Formula & Space group & Case & Functional & Remark & Result & observed \\
\hline
ZnSiSbP & I212121 & - & MACE-MPA-0 (machine-learned potential) & - & shear modulus (Hill average) 25.39 GPa; Young's modulus (Hill average) 67.42 GPa; Poisson's ratio (Hill average) 0.328; longitudinal speed of sound in a polycrystal 4.773 km/s; transverse speed of sound in a polycrystal 2.416 km/s; elastic Debye temperature 281.5 K & - \\
Sc6ZrSn & P4/mmm, no. 123 & - & DFT-r2SCAN & - & reflectance (450 nm) 46 %; reflectance (550 nm) 53 %; reflectance (633 nm) 57 %; reflectance (650 nm) 57 % & - \\
Ir2Se3 & R-3c, no. 167 & - & DFT-r2SCAN & without LO-TO splitting & top optical phonon 277 cm-1 & - \\
cubic YOF & F-43m, no. 216 & - & DFT-r2SCAN & - & computed least direct gap 6.35 eV & YOF (R-3m): band gap 7.2 eV (powder) \\
YCuIn & P-62m, no. 189 & - & DFT-r2SCAN & - & computed band gap 0.00 eV & - \\
AgIn3Sn & Fmmm, no. 69 & - & DFT-r2SCAN & - & absorption of a small sphere in water (400 to 700 nm) 6.2 μm²/μm³; absorption of a small sphere in water (700 to 1350 nm) 1.4 μm²/μm³ & - \\
CaAg9Bi2 & R-3m, no. 166 & - & DFT-r2SCAN & - & absorption of a small sphere in water (400 to 700 nm) 24 μm²/μm³; absorption of a small sphere in water (700 to 1350 nm) 3.6 μm²/μm³ & - \\
V3Rh3Pd2 & Pmmm, no. 47 & - & DFT-r2SCAN & - & volume 13.9 Å³/atom & - \\
monoclinic Ga2O3 & - & defect pair of Li incorporated on the Ga sublattice and Ti incorporated on the Ga sublattice (Li_Ga–Ti_Ga) & PBE0 & - & transition level above valence band (+2/+1) 0.91 eV; transition level above valence band (+1/0) 1.39 eV; transition level above valence band (0/-1) 1.56 eV & - \\
Th2AlSi2 & P4/mbm, no. 127 & - & DFT-r2SCAN & - & volume 22.3 Å³/atom & - \\
Ca2In2Bi3 & C2/m, no. 12 & - & r²SCAN+rVV10 & - & field gradient Vzz (Ca) 1.39 ×10²¹ V/m²; field gradient's asymmetry (Ca) 0.10; quadrupole coupling size (Ca) 1.38 MHz; highest NQR line (Ca) 0.295 MHz & - \\
a-Si0.5Na0.35K0.15O1.25 & - & - & r²SCAN+rVV10 & a learned potential made the glass; the cells have voids & harmonic heat capacity (100 K) 0.370 J/(g K); harmonic heat capacity (150 K) 0.526 J/(g K); harmonic heat capacity (200 K) 0.642 J/(g K); harmonic heat capacity (250 K) 0.733 J/(g K); harmonic heat capacity (300 K) 0.805 J/(g K); harmonic heat capacity (400 K) 0.911 J/(g K) & - \\